Formula; Symmetry; System; Functional; Result; measured
SrCaZnSbAs; Cmc21, #36; at 300 K; r2SCAN+rVV10; "lattice thermal conductivity along the a axis 3.3 W/m·K; b-direction phonon thermal conductivity kph 1.8 W/m·K; c-axis phonon thermal conductivity kph 2.1 W/m·K"; -
BaMn2O(PO4)2; C2, #5; -; r2SCAN+U; "shear modulus 30.9 GPa; E 80.1 GPa; Poisson's ratio 0.30; density 4.03 g cm⁻³; incompressibility K 56.0 GPa; universal anisotropy factor AU 1.9"; -
Nb4AlC3; P63/mmc, #194; -; DFT (r2SCAN); mean atomic volume 13.0 Å³ per atom; -
Ta3C2As; P63/mmc, #194; -; DFT (r2SCAN); DOS within ~0.4 eV of EF 0.417 states/eV per atom; -
magnesium cyanamide; P63/mmc, #194; -; optB88-vdW; calculated Eg^dir 4.023 eV; -
Ta4Rh5Sb5; I-4, #82; -; DFT (r2SCAN); "vibrational Helmholtz free energy at 50 K 30 meV/atom; vibrational Helmholtz free energy at 100 K 26 meV/atom; vibrational Helmholtz free energy at 200 K 8 meV/atom; vibrational Helmholtz free energy at 298 K -22 meV/atom; vibrational Helmholtz free energy at 600 K -156 meV/atom; vibrational Helmholtz free energy at 1000 K -394 meV/atom"; -
Mg3NbAu4; P4/mmm, #123; -; PBEsol+DMFT; "max. long-lived d moment (PM state) 0.199 μ_B; largest equal-time local magnetic moment of any d shell 1.804 μ_B; quasi-particle mass in units of the bare band mass 1.091"; -
La2SnTe; R-3m, #166; -; DFT (r2SCAN); lowest zone-center optical phonon frequency (negative if imaginary) 90.51 cm-1; -
Bi2OS2; Ibam, #72; -; DFT (LDA); mean atomic volume 21.0 Å³ per atom; -
germanium monosulfide; Imm2, #44; -; rev-vdW-DF2; formation enthalpy -0.34 eV/atom; GeS (orthorhombic, Pnma): formation enthalpy = -69 kJ/mol
cubic SiGe (110) on cubic Ag2O (110); -; -; r2SCAN+rVV10; "work of separation 2.80 J/m2; shortest film–substrate distance 1.60 Å; interface dipole Δ 0.32 eV"; -
TbZnSn; P63/mmc, #194; -; DFT (r2SCAN); "CIE L* 78; a* value 4; b* 1; chroma C* 4"; -
Cd3HgSe4; Pm-3m, #221; -; DFT (LDA); DOS within ~0.2 eV of EF 0.250 states/eV per atom; -
krypton; Fm-3m, #225; at 4 GPa; rVV10; bulk modulus K 27 GPa; Kr (fcc, Fm-3m) at ambient pressure: bulk modulus = 3.5 GPa
Zr2GaSi; P21/m, #11; -; DFT (r2SCAN); "shear modulus 88.6 GPa; E 218 GPa; Poisson's ratio 0.23; density 6.31 g cm⁻³; incompressibility K 134 GPa; universal anisotropy factor AU 0.66"; -
PdIn6Sb2; P-62m, #189; -; r2SCAN+rVV10; "5s orbital population per Sb atom (occupied states) 1.6; DOS-weighted average of E − EF over occupied Sb 5s states -9.11 eV; 5p orbital population per Sb atom (occupied states) 3.3; DOS-weighted average of E − EF over occupied Sb 5p states -3.18 eV"; -
Sr2GaGeN; P21/m, #11; -; DFT (r2SCAN); "convex hull distance ΔE_hull 0.0 meV/atom; cohesive energy (E_coh) 3.83 eV/atom; density 4.71 g cm⁻³"; -
orthorhombic OsB2; Pmmn; -; DFT (r2SCAN); calculated Eg^SOC 0.00 eV; band gap = 0 eV (orthorhombic, metallic, no gap)
BaMg4Ge2Si; P4/mmm, #123; -; hybrid DFT (HSE06); DOS within ~0.2 eV of EF 0.098 states/eV per atom; -
Pd8SiTe2; C2/m, #12; -; DFT (r2SCAN); mean atomic volume 16.5 Å³ per atom; -
MnTi2O5; Cmcm, #63; -; r2SCAN+U; bulk modulus K 179 GPa; -
Ti3MoAl2; P-3m1, #164; +1.5% uniaxial strain along [0001]; MS-B86bl; mean atomic volume 16.2 Å³ per atom; -
Ba4Cr2WMoO12; R-3m; -; r2SCAN+U; "pressure derivative of the band gap -12.1 meV/GPa; calculated band-gap deformation potential dE_g/d ln V 1.96 eV; fractional change in magnetic moment per fractional change in volume 0.33; incompressibility K 162 GPa"; -
Ni5Cu6; C2/m, #12; -; DFT (r2SCAN); "fractional change in magnetic moment per fractional change in volume 3.46; incompressibility K 186 GPa"; -